Simulation summary

We ran r²SCAN on Na6TeO6 (sodium orthotellurate) [P2_1/c] and found that its cell volume per atom is 12.0 Å^3/atom. We ran r²SCAN on the Sr-Au-Ga-Al compound Sr2Au4Ga3Al [P-4m2] and found that its cell volume per atom is 21.3 Å^3/atom. We ran r²SCAN on the yttrium protactinium oxide Y5Pa2O12 [C2/m] and found that its cell volume per atom is 14.9 Å^3/atom. We ran r²SCAN+U on the manganese oxide Mn15O28 [P-1] and found that its cell volume per atom is 11.5 Å^3/atom. When the lanthanum iron silicide LaFe4Si4 [I4/m] is calculated with r²SCAN, the cell volume per atom is 15.0 Å^3/atom. We ran r²SCAN+rVV10 on a random alloy of Pb0.938V0.062O [P4/nmm] and found that its cell volume per atom is 19.5 Å^3/atom. When La2NiAs2 [I4/mmm] is calculated with r²SCAN, the cell volume per atom is 26.7 Å^3/atom. When the Sr-Ca-Au-Ga compound SrCaAu2Ga2 [P-3m1] is calculated with optPBE-vdW, the cell volume per atom is 23.8 Å^3/atom. When Ga3B2As4Sb [Cm] is calculated with PET-MAD-S 1.6 (machine-learned potential), the cell volume per atom is 19.7 Å^3/atom. We ran r²SCAN on Co7Ni5 [Pmm2] and found that its cell volume per atom is 10.6 Å^3/atom. We ran r²SCAN on LiY6In5 [Cmmm] and found that its cell volume per atom is 26.3 Å^3/atom. When CdTe [P42/mnm] is calculated with r²SCAN, the cell volume per atom is 36.8 Å^3/atom. In the lab, CdTe (F-43m) shows a volume of 34.01 Å³/atom (diffraction). We ran MACE-MPA-0 (machine-learned potential) on GaIn2Cd3Sb3S3 [Cm] and found that its cell volume per atom is 30.2 Å^3/atom. We ran r²SCAN on the Sc-Cu-Al compound Sc5Cu2Al4 [Pbam] and found that its cell volume per atom is 18.2 Å^3/atom. We ran r²SCAN+rVV10 on La7BCl12 [R-3] and found that its cell volume per atom is 30.4 Å^3/atom. When Rb2PdClF2Br [Amm2] is calculated with PET-MAD-S 1.6+D3(BJ) (machine-learned potential), the cell volume per atom is 24.5 Å^3/atom.